DFT results

Task: estimate the MS2 result for post-perovskite calcium iridate (remark: doubtful: it includes the strain energy of another functional's geometry).
Answer: formation energy per atom -1.79 eV atom⁻¹

Q: What does r2SCAN+U give for KFeTc2O8 (C2/m)?
A: The Fe atomic magnetic moment μ(Fe) is 3.44 μB and the Tc atomic magnetic moment μ(Tc) is -0.19 μB.

Q: What does DFT (r2SCAN) give for Cu2ZnSnO4 (C2/m)?
A: The length of lattice vector a is 11.70 Å, the b lattice parameter is 3.159 Å, the lattice parameter c is 5.459 Å, the calculated density is 6.269 g/cm3, the avg. NN distance rNN is 1.894 Å and the interaxial angle β in the conventional cell is 99.78 °.

Task: estimate the hybrid DFT (HSE06) result for C6H16GaNO (P2_1).
Answer: calculated smallest direct band-gap energy Eg,dir 6.30 eV and calculated SOC-corrected band gap 6.12 eV

Q: What does hybrid DFT (HSE06) give for the (100) surface of AcOBr (P4/nmm) (8.5 Å film)?
A: The surface electron affinity χ is 1.41 eV.

Task: estimate the HSE12 result for TiRuCN (P-3m1).
Answer: density of states N(E) averaged over approximately EF ± 0.2 eV 0.420 states/eV per atom

Q: What does DFT (r2SCAN) give for the (101) surface of Sr2SbBr (I41/amd) (17.5 Å film)?
A: The calculated energy gap is 1.50 eV.

Task: estimate the RPBE result for Nd4GeS3 (I4/mmm).
Answer: RPBE ΔE_ads(*N) 0.34 eV

Task: estimate the DFT (r2SCAN) result for Y2RuIr3Ge4 (P-4m2).
Answer: free-carrier plasma energy without interband screening 4.06 eV, minimum unscreened plasma energy over polarizations 2.21 eV, energy of the lowest plasmon mode 18.98 eV, solar absorptance of an opaque sample 44 %, T_lum (film thickness 10 nm) 28 % and width of the hyperbolic region 0.00 eV

Task: estimate the r2SCAN+SOC result for conduction-band electrons in cesium hexafluoroaurate (CsAuF6) (R-3) (remark: The electrons are so heavy that they may hop rather than move in bands, which the calculation assumes).
Answer: Seebeck coefficient at 900 K and a carrier concentration of 1e+18 cm⁻³ -864 μV K⁻¹, Seebeck coefficient at 900 K and a carrier concentration of 1e+19 cm⁻³ -666 μV K⁻¹, Seebeck coefficient at 900 K and a carrier concentration of 1e+20 cm⁻³ -467 μV K⁻¹ and Seebeck coefficient at 900 K and a carrier concentration of 1e+21 cm⁻³ -266 μV K⁻¹

Task: estimate the r2SCAN+rVV10 result for Ag3NbF8 (C222).
Answer: electron effective mass along b 10 m_e, effective electron mass in the a direction 12 m_e and effective mass of electrons along the crystallographic c axis 19 m_e

Q: What does DFT (r2SCAN) give for Mg4Ag4Zn3 (I4/mmm)?
A: The Re εr at 633 nm wavelength is -17 and the imaginary part of the dielectric constant at a wavelength of 633 nm is 21.

Q: What does DFT (r2SCAN) give for the neutral V_Ti defect in Ti8Ru13Ge7 (P4/nmm)?
A: The vacancy-induced change in total magnetic moment is 3.42 μB.

Task: estimate the HSE06+D3 result for C14H4Br10 (P-1) (at 2 GPa).
Answer: length of lattice vector a 7.418 Å, b lattice parameter 7.883 Å, lattice parameter c 8.879 Å, calculated density 3.585 g/cm3, avg. NN distance rNN 1.497 Å and minimum first-shell distance around H 1.089 Å
In the lab, C14H4Br10 (P-1) shows a = 7.864, b = 7.97, c = 9.116 Å (273 K, X-ray diffraction, on the paper's own axes).

Task: estimate the dielectric-dependent PBE0 result for the a-Mg0.7Si0.3O1.3/GaN interface (remark: a learned potential made the glass).
Answer: calculated energy gap of the insulator 7.026 eV

Q: What does GW (G₀W₀@r2SCAN) give for Sr4Sn4O11 (Pm)?
A: The calculated smallest direct band-gap energy Eg,dir is 1.67 eV, the quasiparticle weight at the valence band maximum is 0.77, the quasiparticle residue at the bottom of the conduction band is 0.79, the calculated SOC-corrected band gap is 1.02 eV and the calculated Eg^dir (with SOC) is 1.67 eV.